According to r²SCAN, orthorhombic LiSi2N3 (Cmc21) has an energy of the nonpolar reference structure relative to the polar phase of 287 meV per atom.

At the r2SCAN+rVV10 level, the (100) surface of Zn2GeTe4 (I-42m) shows a specific surface energy of 0.45 J/m².

At the r²SCAN level, tetragonal SnPb2CaTe4 (P4/mmm) (on the lattice of SrPb2SnTe4) shows an average nearest-neighbor distance of 3.267 Å and an average nearest-neighbor distance at the 6-coordinate Ca site of 3.278 Å.

According to rev-vdW-DF2, rhombohedral Bi2CaTe4 (R-3m) has a volume of 34.3 A^3/atom.

According to r²SCAN, orthorhombic Fe2B7 (Pbam) has an elastic shear modulus of 215 GPa and a Young's modulus of 508 GPa.

According to HSE06, o-Zr3N4 has a theoretical band gap Eg of 2.01 eV. Experimentally, it has a band gap of 1.8 eV (optical absorption).

According to HSE06, orthorhombic ordered NiSe0.5S0.5 (Cmm2) has a theoretical band gap Eg of 0.00 eV.

At the r²SCAN level, orthorhombic Zn3ZrMg(010) (Cmcm) (Mg termination above Zn) shows a specific surface energy of 0.78 J/m².

According to HSE06, trigonal NiAlPt (P3m1) has a theoretical band gap Eg of 0.00 eV.

According to PET-OMAD-S (machine-learned potential), cubic MgCuRhSc (F-43m) has a frequency of the lowest Γ-point optical mode (negative values denote imaginary frequencies) of 117.0 1/cm.

At the r2SCAN+U level, monoclinic NpTl2O2F4 (C2/m) shows an absolute local spin moment on Np including SOC of 0.75 Bohr magnetons and a total spin mag. moment incl. SO coupling of 0.93 μB per formula unit.

According to r²SCAN, the 99Ru Mössbauer resonance in trigonal RuNiBa3SbO9 (P-3m1) has a Ru isomer shift relative to Ru metal of -0.01 mm/s, a Ru quadrupole coupling constant of -0.07 mm/s, an electric field gradient Vzz at Ru of -0.92 ×10²¹ V/m² and a Ru-site field-gradient asymmetry parameter of 0.11.

At the r²SCAN level, Sc2RhIr11Sn2B2 (Cm) shows a bulk modulus B0 of 268 GPa.

At the PBEsol level, trigonal MgGeF6 (P-31c) shows an E_onset (α = 10 μm⁻¹) of 6.585 eV, a 589 nm reflectivity of 3.624 %, a refractive index at 589 nm of 1.470, an extinction coefficient at 589 nm of 0.000, a refractive index at 193 nm of 1.679 and an extinction coefficient at 193 nm of 0.132.

At the HSE06 level, LiV3O8 (P21/m) shows a theoretical band gap Eg of 2.97 eV.

At the r2SCAN with HSE06 band edges level, the ScGe–3C-SiC(110) interface (remark: this method failed its lab check) shows an electron barrier height of 0.49 eV and a hole barrier height of 1.73 eV.